How well do first-principles methods describe α-W?

Young's modulus. Calculations give 429 GPa with r2SCAN+D3, 384.1 GPa with DFT (PBE), 334 GPa with BLYP, 150.6 GPa with CHGNet 0.3.0 (machine-learned potential), 403 GPa with B3LYP, 406.5 GPa with DFT (PBEsol), 391.2 GPa with LAK, 474 GPa with PBE0, 413.9 GPa with DFT-LDA, 90.88 GPa with SevenNet-0 (machine-learned potential), 405.5 GPa with rSCAN, 423.6 GPa with revTPSS, 407 GPa with OFR2 and 453 GPa with r2SCANh. Measurements give 410 GPa (wire), 407 GPa (bcc, 293 K), 400 GPa (wire) and 411 GPa (isotropic).

Heat capacity at 300 K. Calculations give 24.1 J/(K mol W) with r2SCAN meta-GGA, 24.18 J/(K mol W) with DFT (PBEsol), 24.25 J/(K mol W) with DFT (PBE) and 24 J/(K mol W) with PET-OMAD-S (machine-learned potential). In the lab it is 24.6 J/(mol K) (heat capacity, at STP), 24.8 J/(mol K) (heat capacity, 293 to 373 K), 24.5 J/(mol K) (heat capacity, bcc, 298 K) and 24.27 J/(mol K) (heat capacity, bcc, 293 K).

Debye temperature. Calculations give 411 K with PBE0, 368.8 K with DFT (PBE), 383 K with MS2, 393.9 K with HSE06 hybrid DFT, 377.3 K with DFT (PBEsol), 379.3 K with DFT-LDA, 376.8 K with rSCAN, 379.7 K with SG4, 337.4 K with PET-MAD-S 1.6 (machine-learned potential), 386 K with r2SCAN+D4, 345 K with BLYP, 383.9 K with r2SCAN+rVV10, 380.4 K with r2SCAN meta-GGA and 365.6 K with RPBE. In the lab it is 383 K (compiled low-temperature limit), 315 K (calorimetric, fit at T near theta/2), 400 K (compiled low-temperature limit) and 380.7 K (from elastic constants, from room-temperature ultrasonic elastic constants).

Grüneisen parameter at 300 K. Calculations give 1.61 with r2SCAN meta-GGA, 1.828 with PET-OMAD-S (machine-learned potential), 1.726 with DFT (PBE) and 1.694 with DFT (PBEsol). Measurements give 1.54 (293 K) and 1.62 (derived from expansion, compressibility and heat capacity).

Longitudinal speed of sound. Calculations give 5.161 km/s with DFT (PBE), 4.215 km/s with CHGNet 0.3.0 (machine-learned potential), 5.307 km/s with TPSS, 5.389 km/s with HSE06 hybrid DFT, 5.125 km/s with optB88-vdW, 5.287 km/s with r2SCAN meta-GGA, 5.26 km/s with PBE+D3, 5.283 km/s with DFT-LDA, 5.249 km/s with DFT (PBEsol), 4.829 km/s with PET-OMAD-S (machine-learned potential), 5.094 km/s with vdW-DF3-opt2, 5.135 km/s with revPBE, 5.276 km/s with SCAN and 5.275 km/s with SG4. Measurements give 5410 m/s, or 5.41 km/s.

Transverse speed of sound. Calculations give 2.981 km/s with HSE06 hybrid DFT, 1.291 km/s with SevenNet-0 (machine-learned potential), 2.845 km/s with DFT (PBEsol), 2.69 km/s with vdW-DF3-opt2, 2.793 km/s with RPBE, 2.94 km/s with r2SCAN+D3, 2.886 km/s with r2SCAN meta-GGA, 2.813 km/s with SCAN, 2.914 km/s with TPSS, 2.85 km/s with vdW-DF-cx, 2.841 km/s with DFT-LDA, 2.807 km/s with DFT (PBE), 2.85 km/s with OFR2 and 2.759 km/s with PW91. Experiment gives 2887 m/s, or 2.887 km/s (293 K, annealed), 2.89 km/s (ultrasonic), 2.9092 km/s and 2840 m/s, or 2.84 km/s (bcc).

Lattice constant a. Calculations give 3.165 Å with PBE0, 3.197 Å with RPBE, 3.147 Å with AM05, 3.156 Å with vdW-DF-cx, 3.181 Å with optB88-vdW, 3.136 Å with DFT-LDA, 3.13 Å with HSE06+D3, 3.163 Å with HSE06 hybrid DFT, 3.22 Å with BLYP, 3.148 Å with MS2, 3.166 Å with optB86b-vdW, 3.155 Å with DFT (PBEsol), 3.169 Å with r2SCAN meta-GGA and 3.184 Å with DFT (PBE). In the lab it is 3.16 Å (bcc, pyrolytic deposit), 3.163 Å (bcc), 3.2 Å and 3.165 Å (cubic, 293 K, asymmetric X-ray film method).

Poisson's ratio. Calculations give 0.291 with SG4, 0.294 with rSCAN, 0.285 with PBE+D3, 0.286 with r2SCAN meta-GGA, 0.277 with HSE06 hybrid DFT, 0.292 with DFT (PBEsol), 0.285 with revTPSS, 0.296 with DFT-LDA, 0.29 with DFT (PBE), 0.283 with B3LYP, 0.283 with r2SCAN+D3, 0.266 with PBE0, 0.289 with revPBE and 0.32 with MACE-MPA-0 (machine-learned potential). Experiment gives 0.28 (bulk), 0.27 (polycrystal, 298 K) and 0.283 (298 K).

Shear modulus. Calculations give 187 GPa with PBE0, 157.4 GPa with PBEsol+SOC, 159.9 GPa with DFT-LDA, 171.5 GPa with HSE06 hybrid DFT, 165 GPa with r2SCAN+D4, 167 GPa with r2SCAN+D3, 153 GPa with rev-vdW-DF2, 161 GPa with PBE+D3, 140.6 GPa with GFN1-xTB (tight binding), 148.9 GPa with DFT (PBE), 151.2 GPa with optB86b-vdW, 162 GPa with TPSS, 160.1 GPa with r2SCAN meta-GGA and 186 GPa with HSEsol. In the lab it is 160 GPa (isotropic-solid value), 160.6 GPa (293 K), 150 GPa and 161 GPa (polycrystal, 293 K).